formula  symmetry  case  functional  remark  result  experiment
orthorhombic Fe2Pd4CuPt  #65  4 GPa  r2SCAN meta-GGA  -  minimum optical phonon frequency ω_min at the Γ point (imaginary modes negative) 45.58 1/cm  -
NaBaSF  P4/nmm  +1.2% uniaxial strain along [001]  r2SCAN meta-GGA  -  minimum optical phonon frequency ω_min at the Γ point (imaginary modes negative) 70.32 1/cm; mean clamped-ion dielectric constant 3.440; polarization-averaged long-wavelength refractive index 1.855; birefringence (n_e − n_o) -0.065  -
tetragonal NaIn3P2Te2  #115  -  PET-OMAD-S (machine-learned potential)  -  minimum optical phonon frequency ω_min at the Γ point (imaginary modes negative) 23.77 1/cm  -
rhombohedral YScCS  #160  -  DFT (PBEsol)  -  minimum optical phonon frequency ω_min at the Γ point (imaginary modes negative) 171.1 1/cm  -
monoclinic K2PbBr4  #12  -  HSE06 hybrid DFT  -  minimum optical phonon frequency ω_min at the Γ point (imaginary modes negative) 39.88 1/cm  -
monoclinic VF2Cl2  #13  -  rVV10  -  minimum optical phonon frequency ω_min at the Γ point (imaginary modes negative) 39.38 1/cm  -
tetragonal SrAg5In  #119  -  DFT (PBEsol)  -  minimum optical phonon frequency ω_min at the Γ point (imaginary modes negative) 63.74 1/cm; phonon contribution to the basal-plane electrical resistivity at room temperature 13.59 μΩ cm; c-axis ρ_e-ph at room temperature 15.63 μΩ cm; electron-phonon coupling constant λ 0.301; mean free path l_e of conduction electrons at room temperature 12.46 nm  -
HfZrGe2O8  I-4  -  DFT (PBEsol)  -  minimum optical phonon frequency ω_min at the Γ point (imaginary modes negative) 148.0 1/cm; mean clamped-ion dielectric constant 4.864; average κ_L at room temperature 9.828 W/(m K); κ_L perpendicular to c at room temperature 11.03 W/(m K); lattice thermal conductivity parallel to c (300 K) 7.432 W/(m K); mean phonon thermal conductivity κ_ph at room temperature, excluding phonon-isotope scattering 9.934 W/(m K)  -
orthorhombic IrPt2Fe  #47  -  PET-OMat-S (machine-learned potential)  not the ground state  minimum optical phonon frequency ω_min at the Γ point (imaginary modes negative) 87.37 1/cm  -
trigonal Cd3HgSTe3  #156  ε_[11-20] = -0.5%, uniaxial  SOGGA11  -  minimum optical phonon frequency ω_min at the Γ point (imaginary modes negative) 22.41 1/cm  -
ZnAl4P4S  R3m  on the lattice of ZnGa4P4S  HSE06 hybrid DFT  -  minimum optical phonon frequency ω_min at the Γ point (imaginary modes negative) 63.84 1/cm  -
Sc4PSe3  Pm-3m  -1% biaxial strain in the (111) plane  PET-OMAD-S (machine-learned potential)  -  minimum optical phonon frequency ω_min at the Γ point (imaginary modes negative) 78.08 1/cm  -
fluorite-type AuIn2  -  ε_[111] = -1.6%, uniaxial  HISS  -  minimum optical phonon frequency ω_min at the Γ point (imaginary modes negative) 116.4 1/cm  -
V3Zn  P4/mmm  -  DFT (PBEsol)  -  minimum optical phonon frequency ω_min at the Γ point (imaginary modes negative) 178.3 1/cm; phonon contribution to the basal-plane electrical resistivity at room temperature 32.88 μΩ cm; c-axis ρ_e-ph at room temperature 46.90 μΩ cm; electron-phonon coupling constant λ 0.678; mean free path l_e of conduction electrons at room temperature 2.538 nm  -
Gd3ScO  Pm-3m  -2.4% biaxial strain in the (001) plane  DFT (PBEsol)  not the ground state  minimum optical phonon frequency ω_min at the Γ point (imaginary modes negative) 97.12 1/cm  -
PdGaF6  P-1  -  DFT (PBEsol)  -  minimum optical phonon frequency ω_min at the Γ point (imaginary modes negative) 126.3 1/cm  -
orthorhombic B5N3PAs  #44  shear strain of +2.25% between the [001] and [100] directions  GFN1-xTB (tight binding)  -  minimum optical phonon frequency ω_min at the Γ point (imaginary modes negative) 169.5 1/cm  -
In2GaSb3  I-4m2  -  DFT (PBEsol)  -  minimum optical phonon frequency ω_min at the Γ point (imaginary modes negative) 37.17 1/cm; average κ_L at room temperature 9.495 W/(m K); κ_L perpendicular to c at room temperature 10.15 W/(m K); lattice thermal conductivity parallel to c (300 K) 8.182 W/(m K); mean phonon thermal conductivity κ_ph at room temperature, excluding phonon-isotope scattering 9.561 W/(m K)  -
AlHfPd2  P4/mmm  -  DFT (PBEsol)  -  minimum optical phonon frequency ω_min at the Γ point (imaginary modes negative) 109.8 1/cm  -
tetragonal Nb4CuGa  #97  -  HISS  -  minimum optical phonon frequency ω_min at the Γ point (imaginary modes negative) 95.57 1/cm  -
orthorhombic Zr2Co2Ag  #71  +1.5% isotropic strain within the (001) plane  EAM (force field)  doubtful: it relaxed to a cell whose proportions differ from the given one's by over 8%  minimum optical phonon frequency ω_min at the Γ point (imaginary modes negative) -29.06 1/cm  -
orthorhombic SrB2O4  #66  fixed CaB2O4 cell  r2SCAN meta-GGA  -  minimum optical phonon frequency ω_min at the Γ point (imaginary modes negative) -54.65 1/cm; mean clamped-ion dielectric constant 2.876; polarization-averaged long-wavelength refractive index 1.696  unstrained SrB2O4 (Pbcn): refractive index 1.65 (powder, at 589 nm, middle principal value, grain immersion)
tetragonal LiCuH  #123  -  DFT (PBEsol)  -  minimum optical phonon frequency ω_min at the Γ point (imaginary modes negative) 249.4 1/cm  -
rhombohedral Ga3Al4N7  #160  -  DFT (PBEsol)  -  minimum optical phonon frequency ω_min at the Γ point (imaginary modes negative) 74.48 1/cm; mean clamped-ion dielectric constant 5.138; average κ_L at room temperature 106.7 W/(m K); κ_L perpendicular to c at room temperature 132.8 W/(m K); lattice thermal conductivity parallel to c (300 K) 54.31 W/(m K); mean phonon thermal conductivity κ_ph at room temperature, excluding phonon-isotope scattering 114.1 W/(m K)  -